Calculated properties

Within r²SCAN+U, the sodium calcium plutonium oxide NaCa₂PuO₆ (P2₁/c, No. 14) is found to have a convex hull distance ΔE_hull of 0.0 meV atom⁻¹ and a ρ of 5.41 g/cm³.
Hole transport in YAsSe (Pnma, No. 62) was studied in r²SCAN+SOC (remark: The undoped crystal's own electrons and holes change the coefficient by 10 μV/K or more up to 10¹⁹ per cm³ at 300 K, up to 10²⁰ at 600 K and up to 10²⁰ at 900 K, and the second set's often at heavier doping and lower temperature too. Those values, of which some even have their sign reversed, hang on the gap, and on giving electrons and holes the same relaxation time. r2SCAN usually makes a gap too narrow), where its thermoelectric power at 600 K and a carrier density of 1e+18 cm⁻³ equals -91 μV/K, its thermoelectric power at 600 K and a carrier density of 1e+19 cm⁻³ equals -30 μV/K, its thermoelectric power at 600 K and a carrier density of 1e+20 cm⁻³ equals 104 μV/K and its thermoelectric power at 600 K and a carrier density of 1e+21 cm⁻³ equals 80 μV/K.
Within TM, Y4CoCuS2 (Amm2) (+3% biaxial strain in the (001) plane, other dimensions held) is found to have a density of states within about 0.2 eV of the Fermi energy of 0.672 states/eV per atom.
CsRbCa₂Bi₂ intermetallic (P4mm, No. 99) was studied in r²SCAN+rVV10 shifted to the HSE06 gap, where its ordinary index no at 589 nm (E ⊥ c) equals 3.22 and its RI at 589 nm (along c) equals 3.38.
Within r²SCAN+rVV10, Hf₀.₅₇Si₀.₃₅Mg₀.₀₈O₁.₉₂ glass (remark: a learned potential made the glass) is found to have a mass density of 6.38 g/cm³.
Within DFT-r2SCAN, Y₂RhPt₃Ga₄ intermetallic (P-4m2, No. 115) is found to have a formation energy from the elements of -1.0 eV/atom.
Experimentally, PbWO4 (I41/a) has a highest zone-centre phonon of 906 cm⁻¹ (scheelite, 300 K, Raman scattering). Within r²SCANh, scheelite-type PbWO₄ (remark: without LO-TO splitting) is found to have a maximum zone-center phonon frequency (no LO-TO splitting) of 936 cm-1.
Within DFT-r2SCAN, the palladium platinum sulfide PdPtS₂ (Pmmm, No. 47) is found to have an average atomic basin volume of palladium from Bader analysis of 18.8 Å³, an average atomic basin volume of platinum from Bader analysis of 20.5 Å³ and an average atomic basin volume of sulfur from Bader analysis of 17.9 Å³.
AlIn₃N₂PAs (P1, No. 1) (-2% uniaxial strain along [001]) was studied in DFT-r2SCAN, where its lowest zone-center optical phonon frequency (negative if imaginary) equals 82.13 cm-1.
Measurements on In(OH)3 (Im-3) find a band gap of 5.17 eV. Within B3LYP, In(OH)₃ (R-3, No. 148) is found to have a theoretical direct band gap of 4.85 eV.
the francium lithium rhodium fluoride Fr₂LiRh₃F₁₂ (R-3m, No. 166) was studied in DFT-r2SCAN, where its average Fr Bader charge equals 0.96 e, its average Li Bader charge equals 0.93 e, its average Rh Bader charge equals 1.69 e and its average F Bader charge equals -0.66 e.
Within r²SCAN+rVV10, AsP (P2₁/m, No. 11) is found to have a second-order elastic constant C11 of 11.1 GPa, a second-order elastic constant C12 of 10.6 GPa, a second-order elastic constant C13 of 12.7 GPa, a second-order elastic constant C22 of 149 GPa, a second-order elastic constant C23 of 26.1 GPa and a second-order elastic constant C33 of 144 GPa.
InAt₂ (Pnna, No. 52) was studied in r²SCAN+rVV10, where its convex hull distance ΔE_hull equals 8 meV atom⁻¹, its ρ equals 6.60 g/cm³ and its heat of formation with spin-orbit effects included equals -0.327 eV/atom.
TaPd₁₅Sn₄ intermetallic (P4/mmm, No. 123) was studied in DFT-r2SCAN, where its theoretical E_gap with SO coupling equals 0.00 eV.
As measured, Rb2LiAsO4 (Cmc21) has a volume of 16.88 Å³/atom (diffraction). Within the RPA on the volume (on r²SCAN's orbitals), Rb2LiAsO4 (Cmc21) is found to have an equilibrium volume V0 within the random phase approximation (RPA) of 16.47 Å³/atom.
the magnesium copper phosphide MgCu₄P₂ (P4₂/mnm, No. 136) was studied in DFT-PBEsol, where its cell volume per atom equals 13 Å³/atom.